We ran r2SCAN+U on K2FeF5 (C2/m) and found that its effective electron mass in the b direction is 21 mₑ.

When AgBiO2 (P2_1/m) is calculated with r2SCAN+rVV10 and r2SCAN, the conduction-band Fröhlich electron–phonon coupling constant is 1.25, the e⁻ polaron binding energy is 55 meV, the effective mass of the electron polaron is 0.60 mₑ and the average LO phonon energy is 43 meV.

We ran r2SCAN meta-GGA on LiAmCl4 (I4_1/a) and found that its enthalpy of formation is -2.2 eV/atom.

When lead selenite (P2_1/c) is calculated with r2SCAN meta-GGA, the n-type DOS effective mass is 3.8 mₑ, the effective density of states in the conduction band at 300 K is 1.9e+20 cm⁻³, the energy distance from the lowest conduction band to the next is 0.00 eV, the mh* is 4.3 mₑ, the hole DOS effective mass is 5.9 mₑ and the effective DOS Nv (T = 300 K) is 3.6e+20 cm⁻³.

We ran HSE06 hybrid DFT on lithium orthotantalate (P2/c) and found that its theoretical band gap Eg is 6.1 eV. Experimentally, Li3TaO4 (alloy, Fm-3m) has a band gap of 4.65 eV.

We ran r2SCAN meta-GGA on a small electron polaron in indium fluoride (R-3c) (remark: no self-trapped carrier was found) and found that its polaron self-trapping energy is 0.00 eV.

We ran r2SCAN meta-GGA on Gd3CuGeS7 (P63) (at 300 K) and found that its phonon thermal conductivity (κph) is 2.1 W m⁻¹ K⁻¹, its κL (isotopically pure) is 2.1 W m⁻¹ K⁻¹, its κph with boundary scattering for 100 nm grains is 1.4 W m⁻¹ K⁻¹, its lattice thermal diffusivity (D_lat) is 1.2 mm²/s, its isochoric heat capacity per unit volume is 1.81 MJ/(m³ K) and its heat-capacity-weighted anharmonic linewidth-to-frequency ratio in percent is 1.7.

We ran r2SCAN+rVV10 on the trigonal InSiTe3 (0001)/hexagonal MoTe2 (0001) interface and found that its work of separation is 0.27 J/m², its d_min (film–substrate) is 3.83 Å and its interfacial dipole is 0.02 eV.

We ran r2SCAN meta-GGA on Mn5Ru (Cmmm) and found that its ρλ along the worst axis is 36.2 ×10⁻¹⁶ Ω m².

We ran r2SCAN meta-GGA on Sn6Ge5Si (P3m1) (-0.8% biaxial strain in the (0001) plane) (remark: doubtful) and found that its strain energy Es is 1.422 meV/atom.

When BeSiAsP (I2_12_12_1) is calculated with HSE06+SOC, the intrinsic a-axis conductivity normalised by the relaxation time τ at 900 K is 0.00062 ×10¹⁸ per Ω m s, the intrinsic σ/τ along b at 900 K is 0.00057 ×10¹⁸ per Ω m s and the ratio of c-axis electrical conductivity to relaxation time at 900 K without doping is 0.00080 ×10¹⁸ per Ω m s.

When interstitial Li in Nb9O21(PO4) (I-4) (in the growth that favours it most) is calculated with r2SCAN with HSE06 band edges (remark: further charges may be stable; By its imaginary polar vibration the perfect crystal would distort at 0 K, and these numbers are for the undistorted form), the formation energy (charge +1, Fermi level at VBM) is -3.03 eV.

When InSn2Bi (P4/mmm) is calculated with HSE06 hybrid DFT, the theoretical Eg (with SOC) is 0.00 eV.

We ran r2SCAN+rVV10 on GdBiO2I2 (P4mm) and found that its net magnetization is 0.0 μ_B/atom.

We ran DFT (PBEsol) on ZrTa2CN2 (I4mm) and found that its lowest zone-centre optic mode frequency (negative when imaginary) is 81.68 cm-1.

We ran r2SCAN+U on MnFeP4O12 (C2/c) and found that its electron occupation of the 2p subshell per oxygen atom is 4.9 and its barycentre of the filled part of the O 2p band referenced to the valence band edge Ev is -4.90 eV.